DFT results

compound	space group	system	functional	remark	result	measured
Fm-3m LaBi(100) on P4/nmm CaHCl(001)	-	-	r2SCAN+rVV10	-	minimum atom–atom distance between film and substrate 3.22 angstrom; interfacial dipole shift 0.477 eV	-
Ga4 Ti5	P63/mcm	-	r²SCAN	-	paramagnetic Curie–Weiss temperature 237 K	-
Al1 Co1 Fe1 Ti1	F-43m	-	r²SCAN	-	net magnetic moment μ 0.00 Bohr magnetons per atom	-
O4 V2 Zn1	R3m	-	N12	-	highest spin moment of any atom 1.834 Bohr magnetons	O4 V2 Zn1 (Fd-3m): ordered moment = 0.65 μB (for V, in the slightly tetragonal phase below 51 K, at 1.8 K, by neutron diffraction, on a powder)
Sb2O(SO4)(TeO3)	P-1	-	r2SCAN + spin-orbit coupling	-	r2SCAN band gap with spin-orbit coupling 3.84 eV	-
C1 Mo2	P-31m	-	r²SCAN	-	root mean square atomic displacement (Mo, ∥ c, 298 K) 0.058 angstrom; 298 K rms displacement ⟨u_⊥c²⟩^(1/2) of molybdenum atoms 0.059 angstrom; root mean square atomic displacement (C, ∥ c, 298 K) 0.067 angstrom; 298 K rms displacement ⟨u_⊥c²⟩^(1/2) of carbon atoms 0.061 angstrom	-
Cs1 Lu1 S5 U1	Cmcm	-	r2SCAN+rVV10	-	spacing between the uppermost valence band and the next one of like spin 0.01 eV	-
B2 O6 V3	Pnnm	-	r2SCAN+U	-	density 4.10 g/cm³; energy relative to the most stable decomposition products 16 meV/atom	-
Ag1 Sb2 Sn1 Te4	P2/m	-	r2SCAN+rVV10	-	DOS at EF with SOC 0.58 per eV per atom	-
Ag1 S1 Te1 Y1	P21	-	r2SCAN+rVV10	-	density of states effective mass for electrons 0.83 m_e; conduction band effective density of states Nc at room temperature 1.9e+19 per cm³; energy offset of the second conduction band from the first 0.09 eV; mh* 0.50 m_e; hole density-of-states effective mass 0.51 m_e; hole effective density of states (Nv) at room temperature 9.2e+18 per cm³	-
Mo2 S3	P21/m	under biaxial strain of +0.75% in the (001) plane	r²SCAN	doubtful: the average over energy may be far from the value at the Fermi level itself, and can even change the other way	DOS within ~0.2 eV of EF 0.412 states/eV per atom	-
La1 O2	P-1	-	r²SCAN	-	mean vibrational wavenumber of the La sublattice 138 cm⁻¹; mean vibrational wavenumber of the O sublattice 347 cm⁻¹	-
Au5 Pt1	Cmmm	under biaxial strain of -3.6% in the (100) plane	PBEsol	-	lowest zone-center optical phonon frequency (negative if imaginary) 70.77 cm⁻¹	-
Y2GaAlGe	Pmmn	-	r²SCAN	-	hyperbolic bandwidth 0.00 eV; average interband dielectric loss factor ε″ over the 800–2500 nm band 30	-
B2 Ru5 Ta2 W1	P4/mbm	-	r²SCAN	-	real part of the relative permittivity at 633 nm 25; imaginary dielectric function ε2(633 nm) 25	-
TlGeCl3	Pna21	carriers: holes	HSE06 with spin-orbit coupling where it matters, averaged at 300 K, over all directions	-	average hole effective mass (HSE06) 0.60 m_e	-